Computed values

When ordered Ta$_{0.5}$Nb$_{0.5}$WSe$_{4}$ (space group P$\bar{6}$m2) is calculated with GFN1-xTB (tight binding), the D(E) averaged from about 0.4 eV below to about 0.4 eV above E$_{F}$ is 0.521 states/eV per atom. When AcPo (space group Fm$\bar{3}$m) is calculated with PBE, the magnetic moment is 0.0 μB per atom. When Al$_{2}$Ge (space group I4/mcm) is calculated with PBE, the D(E) averaged from about 0.2 eV below to about 0.2 eV above E$_{F}$ is 0.386 states/eV per atom. When Ca$_{5}$Pd$_{3}$O$_{12}$ (space group P$\bar{6}$2m) is calculated with PBEsol, the magnetic moment is 0.1 μB per atom. When 3C-SiC (uniaxial strain ε = +1.2% along [110]) is calculated with PBE, the directional harmonic mean hole mass ⟨1/m$_{h}$*⟩⁻¹ is 0.494 mₑ, the energy difference ΔE with respect to the unstrained lattice is 2.115 meV/atom and the uniaxial stress (+ tensile, − compressive) is 5.355 GPa. As measured, unstrained SiC (3C, F-43m) has a hole mass of 0.45 m_e. When NiAl$_{5}$ (space group I4/mcm) is calculated with r²SCAN, the electrical resistivity of a square nanowire 8 nm wide at room temperature (r2SCAN) is 20.9 micro-ohm cm. We ran PW91 on wurtzite CdTe (remark: doubtful: it includes the strain energy of another functional's geometry) and found that its total energy per atom referenced to the zinc-blende (B3) structure is 4.09 meV/atom. We ran r²SCAN on a (0001)-oriented surface of Ni$_{2}$GaBi$_{2}$ (space group P$\bar{3}$m1) (spin-restricted) and found that its E$_{vac}$ − E$_{F}$ is 3.9 eV. We ran r²SCAN on NbNiP (space group P$\bar{6}$2m) and found that its incompressibility is 223 GPa. When GaTe (space group R3m) is calculated with r2SCAN+D3, the density ρ is 5.39 g/cm3 and the energy relative to competing phases is -85 meV/atom. In the lab, GaTe (monoclinic, C2/m) shows a density of 5.44 g/cm³. When rutile NiF$_{2}$ is calculated with r²SCAN, the Wulff-averaged surface energy is 0.83 J m⁻², the area fraction of the dominant facet family in the Wulff shape is 46 %, the flatness of the Wulff construction is 1, the elongation of the Wulff polyhedron is 1.11, the sphericity of the equilibrium crystal shape is 0.92 and the E$_{f}$ of a 5 nm nanoparticle is -2.181 eV/atom. When VRuSi (space group F$\bar{4}$3m) is calculated with PET-OMAD-S (machine-learned potential), the incompressibility is 202 GPa. When Sr2CoCrO5 (space group Ima2) is calculated with r2SCAN+U, the density ρ is 4.87 g/cm3 and the N(E$_{F}$) is 0.14 per eV per atom. When TlGeBrF$_{2}$ (space group P2$_{1}$/m) is calculated with r2SCAN+rVV10, the E$_{f}$ is -1.7 eV/atom. When Ge(OH)$_{2}$ (space group P$\bar{3}$m1) is calculated with HSE06, the calculated direct band gap is 3.78 eV. When Li2Ba3Bi4I2 (space group I4/mmm) is calculated with the learned potential PET-MAD, at its own relaxed structure and not DFT's, the V$_{0}$ (MLIP-relaxed structure) is 35.32 A^3/atom, the MLIP formation energy (MLIP-relaxed structures) is -1.129 eV/atom and the energy relative to competing phases from a machine-learning potential at its own optimized geometries is 64 meV/atom. We ran r²SCAN on ZnBe2N2 (space group I-4m2) and found that its density ρ is 4.22 g/cm3, its energy relative to competing phases is 16 meV/atom and its cohesive energy per atom is 4.54 eV/atom. When a (11$\bar{2}$0)-oriented surface of ordered Ga$_{0.4}$Al$_{0.6}$P$_{0.4}$As$_{0.6}$ (space group R3m) (5.9 Å thin film) is calculated with PBEsol, the calculated direct gap E$_{g}$,dir is 0.343 eV. We ran HSE06 on Cs2Pd3Se4 (space group Fmmm) and found that its calculated E$_{g}$ is 1.8 eV. When CuScSe$_{2}$ (space group P3m1) is calculated with HSEsol, the calculated direct band gap is 2.24 eV, the density ρ is 5.40 g/cm3 and the energy relative to competing phases is 12 meV/atom. When CuScSe2 (trigonal, P-3) is measured, the density is 5.39 g/cm³ (X-ray). When BaNi$_{2}$(AsO$_{4}$)$_{2}$ (space group R$\bar{3}$) is calculated with r²SCAN, the site magnetic moment (max.) is 1.66 μB, the μ$_{0M}$ is 0.00 T and the energy gain of the FM state over the most stable alternative spin configuration is -4.1 meV per magnetic atom. Measurements on it find an ordered moment of 2 μB (for Ni, 4.2 K, neutron diffraction). We ran PBE on ScIn$_{2}$Al$_{3}$N$_{6}$ (space group P3m1) (remark: doubtful) and found that its static dielectric constant κ is 12. When the As$_{Al}^{0}$ defect in ordered AlAs$_{0.25}$P$_{0.75}$ (space group P$\bar{4}$3m) (32-atom host supercell, chemical potentials taken from the elemental phases) is calculated with PET-OMat-S (machine-learned potential), the defect formation enthalpy ΔH$_{f}$ is 2.4 eV. We ran r²SCAN on KW$_{2}$O$_{6}$ (space group Fm$\bar{3}$m) and found that its minimum plasma energy over polarizations is 4.56 eV, its flat-surface solar absorptance is 43 %, its negative of the ratio of the real to the imaginary part of the permittivity at 633 nm is 0.56, its reflectance at 633 nm is 39 %, its T$_{vis}$ (daylight, 10 nm thick film) is 97 % and its ΔR between polarizations at 633 nm is 0 points. We ran PBE on Na$_{4}$MgMn$_{3}$As$_{4}$ (space group P$\bar{4}$2m) and found that its calculated direct band gap is 0.57 eV. When CsInI4 (space group P6222) is calculated with PBE, the density ρ is 2.79 g/cm3, the energy relative to competing phases is 9 meV/atom and the cohesive energy per atom is 2.29 eV/atom. When Cu3Au-type PtNi$_{3}$ (under 4 GPa) is calculated with PBEsol (remark: doubtful), the average electron speed at the Fermi level is 2.275 10⁵ m/s. When PbGe$_{5}$Te$_{6}$ (space group P3m1) is calculated with r2SCAN+rVV10, the E$_{f}$ is -0.1 eV/atom. When HfZrO4 (space group P21) is calculated with PET-OMAD-S (machine-learned potential), the volume is 11 A^3/atom. When AgNi$_{2}$Sn (space group Fm$\bar{3}$m) is calculated with MACE-MPA-0 (machine-learned potential), the incompressibility is 132 GPa. When KLaCd$_{2}$O$_{4}$ (space group P$\bar{3}$m1) is calculated with r²SCAN, the effective hole mass m$_{h}$* along the direction of largest mass is 16.82 mₑ, the energy separation between the highest and second-highest valence bands at the VBM k-point is 0.00 eV, the smallest vertical gap to the next band up among states near the conduction band edge is 0.85 eV and the minimum VB1–VB2 splitting over states near the VBM is 0.00 eV. We ran PBEsol on LiMgPdSn (space group F$\bar{4}$3m) and found that its incompressibility is 84 GPa.